Hf2Fe3Ru [P63/mmc] by r²SCAN -> Hf-site μ_spin magnitude (incl. SOC) 0.44 μ_B, Fe-site μ_spin magnitude (incl. SOC) 2.53 μ_B, Ru-site μ_spin magnitude (incl. SOC) 0.48 μ_B, total spin magnetic moment with spin-orbit coupling 6.15 μB per formula unit
Cs10Mo6N15 [R-3c] by r²SCAN -> net magnetic moment μ 0.0 μB per atom
Ba2SrBN3 [P4/mmm], positive charge carriers (holes) by r²SCAN with spin–orbit coupling (remark: The undoped crystal's own electrons and holes change the coefficient by 10 μV/K or more up to 10¹⁸ per cm³ at 900 K, and the second set's often at heavier doping and lower temperature too. Those values hang on the gap, and on giving electrons and holes the same relaxation time. r2SCAN usually makes a gap too narrow) -> thermoelectric power at room temperature and a carrier density of 1e+18 cm⁻³ 584 uV/K, thermoelectric power at room temperature and a carrier density of 1e+19 cm⁻³ 388 uV/K, thermoelectric power at room temperature and a carrier density of 1e+20 cm⁻³ 213 uV/K, thermoelectric power at room temperature and a carrier density of 1e+21 cm⁻³ 116 uV/K
BaCaMgP2 [Cmc2_1], positive charge carriers (holes) by HSE06 with spin–orbit coupling -> maximum PF/τ at room temperature 4.5 ×10¹⁰ W/(m K² s), maximum PF/τ at 600 K 13 ×10¹⁰ W/(m K² s), maximum PF/τ at 900 K 23 ×10¹⁰ W/(m K² s)
Mn6GeSi [P4/mmm] by r²SCAN -> net magnetic moment μ 0.3 μB per atom
Ba6Te3SeS2 [C2/m], F on Te's site, site 4g at 0 0.34 0, in the growth that favours it most by r²SCAN+rVV10 with HSE06 band edges -> energy of formation for net charge +1 with the electron chemical potential at the VBM -1.16 eV, energy of formation for net charge 0 with the electron chemical potential at the VBM 1.15 eV
L21 MnPd2In, +1.5% biaxial (001) strain at constant perpendicular cell length by GGA-PBEsol -> N(E) within ~0.2 eV of EF 0.482 states/eV per atom, ⟨vF⟩ 7.011 10⁵ m/s, spin polarization around the Fermi energy -22.06 %, largest single-site spin moment (m_max) 4.016 μ_B, strain energy 6.416 meV atom⁻¹, mean biaxial stress (tension positive) 4.144 GPa [measured: unstrained MnPd2In (Fm-3m): ordered moment = 4.3 μB (powder, for Mn, neutron diffraction)]
MoRhPt3 [Cm] by r²SCAN -> ⟨V_Bader⟩(Mo) 12.2 Å3, ⟨V_Bader⟩(Rh) 14.1 Å3, ⟨V_Bader⟩(Pt) 16.2 Å3
KAgCdS2 [P2/c] by r²SCAN+rVV10 -> valence-band hole effective mass at an angle of 8° to the reciprocal axis a* 0.63 mₑ, b-axis hole effective mass 1.3 mₑ, m* of holes at 8° from the c-axis 2.3 mₑ
In6GaAlN8 [P3m1], +1.2% biaxial strain in the (0001) plane by r²SCAN -> harmonic mean of the directional hole effective masses 0.227 mₑ, strain energy 3.597 meV atom⁻¹, mean biaxial stress (tension positive) 3.477 GPa
PdH/SiGe(110) Schottky contact by r²SCAN with HSE06 band edges (remark: this method failed its lab check) -> n-SBH 0.73 eV
NaGaGeTe3 [Cmcm] by r²SCAN+rVV10 -> N(EF) 0.031 per eV per atom
ordered Ge0.5Si0.5O2 [Cmmm] by mBJ -> calculated bandgap 5.0 eV
La2HTe2F [P-6m2] by r²SCAN -> Vzz(H) -0.30 ×10²¹ V/m², (Vxx − Vyy)/Vzz at the H site 0.00, magnitude of CQ(H) 0.021 MHz, H NQR frequency ν_NQR (highest line) 0.015 MHz, Vzz(Te) 7.97 ×10²¹ V/m², (Vxx − Vyy)/Vzz at the Te site 0.00
Ti2PSe2 [R-3m], sheet, 2 layers by rVV10 -> cleaving energy 0.5 J/m^2
hafnia, C interstitial migration, polar orthorhombic, -2 charge state by HSE (remark: In earlier runs, with structures that HSE06 relaxed itself, its barrier was 1.23 eV, so r2SCAN's may not suit this or the later methods; this method missed its lab check) -> barrier height for migration in the [0 0 1] direction 1.10 eV